DFT results

When L21 Rh2MnPb is calculated with r2SCAN, the volume is 16.1 Å³/atom. In experiments on Rh2MnPb (Fm-3m), the volume is 15.87 Å³/atom (diffraction).
We ran r2SCAN on TiPd4In3 (space group P4/mmm) and found that its volume is 17.0 Å³/atom.
When monoclinic nickel diphosphide (space group C2/c) is calculated with PBE0, the volume is 14.7 Å³/atom. In the lab, it shows a volume of 14.50 Å³/atom (diffraction).
When monoclinic Cu2NiO4 (space group C2/c) is calculated with r2SCAN+U, the volume is 9.7 Å³/atom.
We ran r2SCAN on a randomly substituted solid solution of Mo0.5W0.5O3 (space group P21/c) and found that its volume is 13.4 Å³/atom.
We ran PBEsol on MgScNO (space group P4/mmm) and found that its volume is 10.5 Å³/atom.
We ran rVV10 on trigonal Hf2SnS3Se3 (space group P3m1) (-3% isotropic strain within the (0001) plane) and found that its volume is 23.5 Å³/atom.
We ran r2SCAN+rVV10 on orthorhombic Cu4Zn3 (space group Immm) and found that its volume is 12.1 Å³/atom.
When rhombohedral Mg3ZrFe8 (space group R3m) is calculated with r2SCAN, the volume is 14.5 Å³/atom.
When monoclinic Sr3CaSiGeO8 (space group C2) is calculated with HISS, the volume is 14.9 Å³/atom.
When monoclinic Cu3Ag3Sn2In2 (space group Pm) is calculated with PBEsol, the volume is 18.3 Å³/atom.
When triclinic CuAg3Zn2Si2S8 (space group P1) is calculated with r2SCAN, the volume is 20.0 Å³/atom.
When tetragonal FeNi6Zn (space group P4/mmm) is calculated with r2SCAN, the volume is 10.9 Å³/atom.
When orthorhombic SiCl3At (space group Pmn21) is calculated with r2SCAN+D3(BJ), the volume is 34.0 Å³/atom.
When pyrochlore lutetium stannate is calculated with r2SCAN, the volume is 12.5 Å³/atom.
When tetragonal Al5N4As (space group I-4m2) is calculated with PBEsol, the volume is 12.3 Å³/atom.
When tetragonal LaRh2PdB (space group P4/mmm) is calculated with MACE-MPA-0 (machine-learned potential), the volume is 16.0 Å³/atom.
We ran MACE-MPA-0 (machine-learned potential) on tetragonal Nb2Co4AlGa (space group P4/nmm) (2:2 superlattice) and found that its volume is 13.0 Å³/atom.
We ran r2SCAN on orthorhombic YPd4As2 (space group Cmmm) and found that its volume is 17.5 Å³/atom.
We ran MACE-MPA-0 (machine-learned potential) on orthorhombic Rb2VCl3F (space group Immm) (remark: not the ground state) and found that its volume is 26.6 Å³/atom.
When tetragonal Ba8Y4CuMo3O24 (space group I4/mmm) is calculated with r2SCAN+U+rVV10, the volume is 14.8 Å³/atom.
When SrCa2N2 (space group P-3m1) is calculated with SevenNet-l3i5 (machine-learned potential), the volume is 18.9 Å³/atom.
We ran PBEsol on monoclinic Ta3NbSe3S3 (space group Pm) and found that its volume is 18.4 Å³/atom.
We ran r2SCAN+U+rVV10 on rhombohedral PbTiO3 (lead titanate) (space group R-3) and found that its volume is 15.3 Å³/atom. As measured, PbTiO3 (P4mm) has a volume of 12.62 Å³/atom (298 K, diffraction).
When Ag2GeSeS2 (space group Cc) is calculated with r2SCAN, the volume is 23.4 Å³/atom.
We ran r2SCAN+rVV10 on triclinic C18H22N4O8 (space group P-1) and found that its volume is 8.7 Å³/atom.
When monoclinic SrPdBi2 (space group P21/m) (nonmagnetic calculation) is calculated with r2SCAN, the volume is 28.8 Å³/atom.
We ran r2SCAN on rock-salt rubidium iodide and found that its volume is 50.7 Å³/atom. When it is measured, the volume is 49.21 Å³/atom (diffraction).
We ran PET-OMAD-S (machine-learned potential) on tetragonal ordered Mg0.5Zn0.5O (space group P4/mmm) (uniaxial strain ε = -1% along [110]) and found that its volume is 9.5 Å³/atom.
We ran r2SCAN+rVV10 on monoclinic K3Np2HfS6 (space group C2/m) and found that its volume is 24.9 Å³/atom.
We ran r2SCAN+rVV10 on AgSn2SbTe4 (space group P2/m) and found that its volume is 29.5 Å³/atom.
When orthorhombic Cs2HgCl4 (cesium tetrachloromercurate) (space group Pnma) is calculated with revPBE, the volume is 44.4 Å³/atom. Experimentally, Cs2HgCl4 (Pnma) has a volume of 35.38 Å³/atom (diffraction).